Calculated properties

r2SCAN predicts that Ba₂ScPt₄Sn₃ (space group P4̄m2) has an unscreened free-electron (Drude) plasma energy of 3.34 eV, a lowest principal unscreened plasma frequency of 2.14 eV, a lowest plasmon excitation energy of 11.91 eV, a −ε′/ε″ (633 nm) of 0.27, an opaque-surface solar absorptance α_sol of 45 % and a T_lum (film thickness 10 nm) of 39 %. HSEsol predicts that CaMgLa₂ (space group Pmm2) (remark: doubtful: it relaxed to a cell whose proportions differ from the given one's by over 8%) has a mean atomic volume of 34 Å^3/atom. DD-RSH-CAM gives Mg on Sc's site in Sc2S3 (space group C2/m) (site 2d at 0 0.5 0.5) (remark: further charges may be stable) a transition level (+/−) above E_v of 0.26 eV and a transition level (+/−) below E_c of 2.03 eV. BLYP predicts that Ca₈As₅Se (space group I4̄) has an electronic density of states near the Fermi level (within about 0.4 eV) of 0.514 states/eV per atom. r2SCAN predicts that BaTiOF₄ (space group Pbcm) has an ω_max of 860 cm-1, a highest LO phonon frequency at Γ of 860 cm-1, an arithmetic mean of the phonon frequencies of 285 cm-1, a Debye temperature Θ_D based on the mean phonon frequency ⟨ω⟩ of 546 K, a widest gap in the phonon density of states of 0 cm-1 and a zero-point vibrational energy of 52.9 meV/atom. r2SCAN predicts that Sr2CuAu3Zn4 (space group P-4m2) has an Au–Zn nearest-neighbor distance of 2.54 Å, a Cu–Zn nearest-neighbor distance of 2.54 Å and a Sr–Cu nearest-neighbor distance of 3.34 Å. r2SCAN gives MgPdTeO₆ (space group P3̄1c) a constant-volume specific heat (Cv, 298 K) of 0.450 J/g·K. r2SCAN+rVV10 gives amorphous In-Ga-O (cation ratio In:Ga = 62:38) (remark: a learned potential made the glass) a Cahill-Pohl minimum thermal conductivity at 300 K of 0.93 W m⁻¹ K⁻¹, a high-temperature amorphous limit of thermal conductivity (Cahill–Pohl) of 1.0 W m⁻¹ K⁻¹, a speed of sound (longitudinal) of 5.12 km s⁻¹ and a transverse acoustic velocity of 2.57 km s⁻¹. PBEsol predicts that B2 titanium monoaluminide (space group Pm3̄m) has a formation enthalpy of -0.3 eV/atom. As measured, TiAl (P4/mmm) has a formation enthalpy of -72.4 kJ/mol (from fcc Al and alpha-Ti). r2SCAN+U predicts that manganese(II) metasilicate (space group Pbcn) has an average electron effective mass of 0.46 m0. r2SCAN+rVV10 gives orthorhombic hafnium pentatelluride (010) grown on titanium disilicide (111) [Fddd] an ideal work of separation of 0.38 J/m^2, a shortest nearest-neighbour distance across the interface of 2.55 Å and a ΔΦ (film relative to the substrate) of -0.16 eV. r2SCAN predicts that Ca₂Zn₁₇ (space group R3̄m) has a real part of the dielectric function at 633 nm of -8.2 and a dielectric loss factor ε″ at 633 nm wavelength of 30. vdW-DF3-opt2 predicts that copper zinc tin sulphide (space group I4̄) has a formation enthalpy of -0.5 eV/atom. When it is measured, the formation enthalpy is -467.6 kJ/mol. rVV10 gives tetraarsenic pentasulfide (space group P2₁) (constrained to the P₄S₅ lattice) a lowest ω_opt(Γ) (< 0 if imaginary) of 34.41 cm-1. r2SCAN+rVV10 gives Na₃NbSe₄ (space group P4̄3m) a Nb–Se nearest-neighbor distance of 2.41 Å and a Na–Se nearest-neighbor distance of 2.91 Å. r2SCAN predicts that La₅YCo₃ (space group C2/m) has an average net Bader charge per La atom of 0.85 e, an average net Bader charge per Y atom of 1.22 e and an average net Bader charge per Co atom of -1.83 e. HSE06 predicts that Sc₂MnAgC (space group P4/mmm) (remark: not the ground state) has a computed VBM–CBM gap of 0.0 eV. r2SCAN predicts that Rb₈Sr₆Lu₆SnTe₇O₄₂ (space group R3̄) has a bulk modulus B of 143 GPa. HSE06 gives Te substituting for S in CdZnSSe (space group P-4m2) (1 in 8) a computed largest energy gap near the Fermi level of 1.932 eV and a computed energy gap between occupied and unoccupied states of 1.932 eV. Experimentally, Cd0.5Zn0.5S0.5Se0.5 (wurtzite, P63mc) has a band gap of 2.43 eV (film, 300 K, optical transmission). MACE-MPA-0 (machine-learned potential) predicts that Au₂In (space group C2/m) has a lowest ω_opt(Γ) (< 0 if imaginary) of 35.76 cm-1. DD-RSH-CAM gives AgHBr₂ (space group I4/mcm) a computed VBM–CBM gap of 3.6 eV. r2SCAN gives the (001) surface of La2AgBiS5 (space group Pnma) (ending in Ag over S, from the bulk band edges) a surface electron affinity χ of 3.7 eV. r2SCAN+rVV10 with HSE06 band edges gives hexagonal cadmium selenide (0001)A on trigonal BaMg₂P₂(0001) a valence band lineup (film measured from the substrate) of -0.475 eV and a conduction band lineup (film measured from the substrate) of -0.774 eV. r2SCAN gives URuS3 (space group Pnma) an energy above the convex hull of 4 meV/atom, a cohesive energy of the solid of 5.43 eV/atom, a ρ of 7.89 g/cc and a spin-orbit-corrected formation energy per atom of -1.303 eV/atom. PET-MAD-S 1.6+D3(BJ) (machine-learned potential) gives KBeSb (space group P6̄m2) an isotropic shear modulus μ (Hill approximation) of 25.86 GPa, a Young's modulus E in the Hill approximation of 61.89 GPa, a c11 of 99.68 GPa, a c12 of 23.69 GPa, a c13 of 8.06 GPa and a c33 of 49.63 GPa. r2SCAN+U predicts that Ag₂Ni₂AsO₆ (space group C2/m) has an on-site magnetic moment m_Ag of -0.10 μ_B and an on-site magnetic moment m_Ni of 1.56 μ_B. r2SCAN+rVV10 predicts that an ordered Sn₀.₅Ge₀.₅Te(101̄4) slab (space group R3̄m) (terminated by SnGeTe₂ over SnGeTe₂) has a surface energy per unit area of 0.3 J/m^2. r2SCAN+U gives Co₂P₅O₁₅ (space group P2/c) a N(E_F) of 0.22 per eV per atom. r2SCAN+rVV10 predicts that Fr₅CuBi₂ (space group R3̄m) has an energy above the convex hull of 28 meV/atom, a ρ of 6.99 g/cc and a spin-orbit-corrected formation energy per atom of -0.385 eV/atom. r2SCAN+D3(BJ) gives alpha-selenious anhydride (-3% biaxial (001) strain at constant perpendicular cell length) a lowest ω_opt(Γ) (< 0 if imaginary) of 48.11 cm-1. PBEsol gives Ta₂Ti₂BiSb (space group I4mm) an electronic density of states near the Fermi level (within about 0.2 eV) of 0.657 states/eV per atom. r2SCAN gives YbPtIn (space group P6̄2m) a DOS at E_F with SOC of 1.66 per eV per atom.